DFT results

Within r2SCAN+rVV10 shifted to the HSE06 gap, Rb₂VSe₃ [C2/m] is found to have a zero-frequency electronic refractive index of 2.13, an electronic part of the relative permittivity (ε_el) of 4.53, a real part of the complex refractive index at 589 nm of 2.29, a zero-frequency electronic birefringence Δn(0) of 0.265, a refractive-index anisotropy at 589 nm of 0.392 and a direct absorption edge (α = 1 μm⁻¹) of 2.40 eV.
MnFe2ZnN [P4/mmm] (+2% biaxial strain in the (110) plane, other dimensions held) was studied in r2SCAN, where its lowest Γ-point phonon frequency excluding acoustic modes (imaginary reported as negative) equals 130.8 cm⁻¹.
Within r2SCAN+U, a (001) slab of NaMn₂H₂Si₃BO₁₁ [P-1] (outermost layer H (out of NaH), subsurface O, B, O, HO, O, O, Na (out of NaH), Si, Si and O, from the bulk band edges) is found to have a surface ionization energy of 6.48 eV.
Within r2SCAN+rVV10, Hg₂SnI₂ [Cmmm] is found to have a product of resistivity and electron mean free path along the least favourable axis of 620 ×10⁻¹⁶ Ω m².
A (001) slab of CoNiInSb [P2₁] (15.3 Å thin film) was studied in vdW-DF2 (remark: doubtful: it includes the strain energy of another functional's geometry), where its surface energy γ equals -0.40 J/m2.
The W-N pair (W_In–N_O) in IGZO (InGaZnO₄) [P2/m] (compositionally ordered alloy) was studied in HSE06 (remark: N_O–W_In(+7) has rearranged away from the named sites; N_O–W_In(+7) may not be converged), where its net spin magnetic moment m_s at defect charge +7 equals 1 Bohr magnetons.
Within r2SCAN, YPt₂Zn₃ [P6/mmm] is found to have an optical dielectric constant (real part, 633 nm) of -10 and an imaginary permittivity ε″ at 633 nm of 7.4.
Within r2SCAN, LaAg₅Cl₈ [I-4] is found to have an E above hull of 37 meV atom⁻¹, an atomisation energy per atom of 3.27 eV/atom and a ρ of 5.00 g/cm3.
Be₂PN₃ [Cmc2₁] (under 5 GPa) was studied in r2SCAN (remark: without LO-TO splitting), where its highest phonon wavenumber at q = 0 (without LO–TO splitting) equals 1046 cm⁻¹.
Within PET-OMAD-S (machine-learned potential), ZrSnO₄ [Cmmm] is found to have a cell volume per atom of 12.5 Å³/atom.
Sr₃Ga₃Si [C2/m] was studied in r2SCAN, where its average QTAIM charge of Sr equals 1.29 e, its average QTAIM charge of Ga equals -0.95 e and its average QTAIM charge of Si equals -1.02 e.
Hf₃Ni₂CuZn₃ [P-62m] was studied in r2SCAN, where its free-carrier plasma frequency equals 3.76 eV, its root mean square (RMS) electron velocity on the Fermi surface equals 3.49 ×10⁵ m/s, its bulk resistivity × electron mean free path equals 14.4 ×10⁻¹⁶ Ω m², its plasma frequency along the direction where it is lowest equals 2.62 eV, its Drude plasma energy (maximum over directions) equals 5.36 eV and its product of resistivity and electron mean free path along the most favourable axis equals 7.54 ×10⁻¹⁶ Ω m².
Mg30MnVO32 [P4/mmm] was studied in r2SCAN+U, where its phonon mean free path at 50% cumulative lattice thermal conductivity at 300 K (BTE, r2SCAN+U) equals 259.3 nm, its four-phonon contribution to the total scattering rate of heat-carrying phonons at 300 K (BTE, r2SCAN+U) equals 3.6 % and its r2SCAN+U isotope effect P = κ_pure/κ_nat − 1 on the lattice thermal conductivity at 300 K equals 4.0 %.
The Bi 4f core level of BiTa₇O₁₉ [P-6c2] (reference: bismuth, in space group 166) was studied in r2SCAN, where its core-level-to-VBM binding energy difference equals 157.28 eV, its core-electron binding energy shift (ΔCEBE) equals 0.28 eV, its initial-state BE shift equals -0.96 eV and its screening correction to the initial-state core-level shift equals 1.24 eV.
a GaSc/a-HfO₂ gate stack was studied in r2SCAN with HSE06 band edges (remark: a learned potential made the glass; doubtful), where its hole barrier height equals 4.58 eV.
A (210) slab of NaCl-type strontia (outermost layer SrO, subsurface SrO) was studied in r2SCAN, where its perpendicular relaxation of the outermost strontium atoms away from the slab's central plane equals -0.07 Å and its perpendicular relaxation of the outermost oxygen atoms away from the slab's central plane equals -0.16 Å.
Within r2SCAN+D4, LaSiBr [P-3m1] is found to have a ρ of 4.90 g/cm3, a signed distance to the hull of all other phases (positive above) of -7 meV atom⁻¹ and a D(E_F) of 0.28 per eV per atom.
Within r2SCAN+U+rVV10, KMgTiCl₆ [C2/c] (300 K) is found to have a 50% thermal conductivity accumulation frequency at 100 nm grain size of 40 cm⁻¹ and a 90% thermal conductivity accumulation frequency at 100 nm grain size of 140 cm⁻¹.
Fm-3m ZrO2(111) on Fm-3m MgS(100) was studied in r2SCAN+rVV10 with HSE06 band edges, where its valence band discontinuity ΔE_v (positive if higher in ZrO₂) equals -1.94 eV and its conduction band discontinuity ΔE_c (positive if higher in ZrO₂) equals -0.78 eV.
Within r2SCAN, Zr2CoSi [Amm2] is found to have a Zr-4d N(E_F) per eV per Zr atom of 0.84, a Co-3d N(E_F) per eV per Co atom of 0.57 and a Si-3p N(E_F) per eV per Si atom of 0.16.
Within r2SCANh, SrZn₁₅SeS₁₅ [Pc] is found to have a cell volume per atom of 20.4 Å³/atom.
Mn₃Sn [Pm-3m] was studied in r2SCAN+rVV10 (remark: not the ground state), where its cell volume per atom equals 16.3 Å³/atom. In experiments on Mn3Sn (P63/mmc), the volume is 15.77 Å³/atom (diffraction).
alpha-vanadium(IV) oxide sulfate [P4/n] (temperature: 300) was studied in Boltzmann equation in the hybrid HSE06 (remark: without scattering by spins), where its orientationally averaged κ_ph at T = 300 K from the BTE with HSE06 force constants equals 4.76 W/m·K, its HSE06 Boltzmann-transport lattice thermal conductivity κ_l along the poorest-conducting direction at 300 K equals 1.39 W/m·K and its anisotropy factor κ_lat(max)/κ_lat(min) at T = 300 K from the BTE with the HSE06 hybrid functional equals 4.63.
Within r2SCAN, Zr4Al3C6 [P63/mmc] is found to have a ρ of 5.36 g/cm3, a signed distance to the hull of all other phases (positive above) of -1 meV atom⁻¹, an atomisation energy per atom of 6.83 eV/atom and a D(E_F) of 0.07 per eV per atom.